DFT results

| crystal | symmetry | system | functional | remark | result | measured |
|---|---|---|---|---|---|---|
| tetragonal ZnBeGe<sub>2</sub>As<sub>4</sub> | No. 82 | - | r2SCAN | - | density 5.10 g/cm³; energy above competing phases 9 meV/atom; cohesive energy 3.29 eV/atom | - |
| monoclinic SnCdCu<sub>2</sub>Te<sub>3</sub>S | No. 8 | antisite tellurium on the sulfur sublattice, under the most favorable growth conditions for the defect | r2SCAN+rVV10 with HSE06 band edges | - | formation energy with Fermi level at valence band top (charge 0) -0.03 eV | - |
| Cu2BeO3 | P-4m2 | - | r2SCAN+U | - | volume 9.4 Å³ per atom | - |
| rhombohedral ZnMgKBO<sub>3</sub>Br<sub>2</sub> | No. 146 | - | HSE06 | - | lowest optical phonon at the zone centre (negative if imaginary) 37.71 cm⁻¹ | - |
| scheelite-type barium tungstate | No. 88 | nitrogen-for-oxygen substitution, under the most favorable growth conditions for the defect | r2SCAN with HSE06 band edges | - | formation energy with Fermi level at valence band top (charge +3) -2.01 eV; formation energy with Fermi level at valence band top (charge +2) -1.15 eV; formation energy with Fermi level at valence band top (charge 0) 2.60 eV; formation energy with Fermi level at valence band top (charge -1) 5.30 eV | - |
| knebelite (FeMnSiO<sub>4</sub>) | - | - | HSE06 | - | theoretical least direct gap 3.29 eV | - |
| rhombohedral AcLa<sub>3</sub>Rb<sub>4</sub>Se<sub>8</sub> | No. 166 | - | r2SCAN+rVV10 | - | energy above hull 2 meV/atom; cohesive energy 4.68 eV/atom; density 4.91 g/cm³; formation energy with spin-orbit coupling -2.086 eV/atom | - |
| cubic Ta<sub>2</sub>O<sub>3</sub>F<sub>3</sub> | No. 199 | - | PBEsol | - | shear modulus 65 GPa; Young's modulus 168 GPa | - |
| monoclinic GaInTe<sub>2</sub> | No. 8 | - | LDA | - | formation energy -0.24 eV per atom | - |
| orthorhombic Nb<sub>2</sub>TiGe | No. 63 | - | r2SCAN | - | interband ε2 (0.5 eV) 100; interband ε2 (0.75 eV) 54; interband ε2 (1 eV) 50; interband ε2 (1.25 eV) 42; interband ε2 (1.5 eV) 35; interband ε2 (2 eV) 22 | - |
| Na2NiTiO4 | P2/c | - | r2SCAN+U | - | shear modulus 78 GPa; Young's modulus 195 GPa | - |
| tetragonal Zn<sub>2</sub>Pd<sub>3</sub>Mg | No. 123 | - | r2SCAN | metallic, and in good metals electrons carry most of the heat | bulk over shear modulus 2.41; longitudinal sound speed 4.83 km/s; transverse sound speed 2.49 km/s; mean sound speed 2.79 km/s; Debye temperature 341 K; minimum lattice thermal conductivity 0.92 W/(m K) | - |
| tetragonal Bi<sub>2</sub>Ag<sub>2</sub>Ba | No. 139 | - | r2SCAN+rVV10 | - | plasma frequency 3.04 eV; rms Fermi velocity 4.80 ×10⁵ m/s; resistivity times mean free path 28.7 ×10⁻¹⁶ Ω m²; lowest plasma frequency 2.79 eV; highest plasma frequency 3.16 eV; resistivity times mean free path along best axis 28.5 ×10⁻¹⁶ Ω m² | - |
| P3121 Te(10-10) on P63/mmc MoSe2(0001) | - | - | r2SCAN+rVV10 with HSE06 band edges | - | valence offset (film less substrate) 0.683 eV; conduction offset (film less substrate) -0.307 eV | - |
| α-Al(110) on top of hexagonal Si<sub>3</sub>N<sub>4</sub>(10-10), coincidence cell 2 | - | - | r2SCAN+rVV10 | - | shortest distance across 2.03 Å; interface dipole -0.282 eV | - |
| monoclinic Ga<sub>2</sub>Li<sub>2</sub>STe<sub>3</sub> | No. 5 | - | optB88-vdW | - | electron effective mass 0.26 electron masses | - |
| CaSc2In2 | P4/mbm | - | r2SCAN | - | field gradient Vzz (Ca) 2.77 ×10²¹ V/m²; field gradient's asymmetry (Ca) 0.02; quadrupole coupling size (Ca) 2.73 MHz; highest NQR line (Ca) 0.585 MHz; field gradient Vzz (Sc) 2.74 ×10²¹ V/m²; field gradient's asymmetry (Sc) 0.82 | - |
| MgC2 | P42/mnm | +1% biaxial strain in the (001) plane | r2SCAN | - | lattice constant a 3.976 Å; lattice constant c 4.901 Å; density 2.072 g/cm³; mean distance to the nearest neighbour 1.561 Å; shortest distance from C to its first shell of neighbours 1.247 Å; longest distance from C to its first shell of neighbours 1.247 Å | unstrained MgC2 (P42/mnm): a = 3.934, c = 5.021 Å (powder, diffraction); unstrained MgC2 (tetragonal, P42/mnm): density = 2.1 g/cm³ |
| tetragonal Ga<sub>2</sub>CoRh<sub>4</sub>Mg | No. 123 | sheared by +2.4% between the [001] and [110] axes | r2SCAN | - | magnetic moment 0.42 μB per atom | - |
| wurtz-stannite GaCd<sub>2</sub>AgS<sub>4</sub> | - | uniaxial [001] strain of -1.2% | r2SCAN | - | longest distance from Ag to its first shell of neighbours 2.573 Å; mean transverse strain 0.402 % | - |
| cubic Ag<sub>3</sub>Ge<sub>5</sub>P<sub>6</sub> | No. 217 | - | r2SCAN | - | powder d 13.5 pm/V; largest d with pump and harmonic polarised alike 18.5 pm/V; refractive index 3.966; Miller ratio 0.004 pm/V | - |
| rhombohedral InLaTe<sub>2</sub> | No. 166 | - | r2SCAN+rVV10 | - | bulk over shear modulus 1.69; longitudinal sound speed 3.07 km/s; transverse sound speed 1.76 km/s; mean sound speed 1.96 km/s; Debye temperature 176 K; minimum lattice thermal conductivity 0.33 W/(m K) | - |
| CrB-type yttrium monosilicide | No. 63 | - | r2SCAN | - | theoretical band gap 0.00 eV | band gap = 0 eV (metallic, no gap) |
| monoclinic Rb<sub>3</sub>VO<sub>8</sub>C | No. 8 | - | r2SCAN + SOC | - | valence spin splitting 0.00 meV; conduction spin splitting 0.00 meV | - |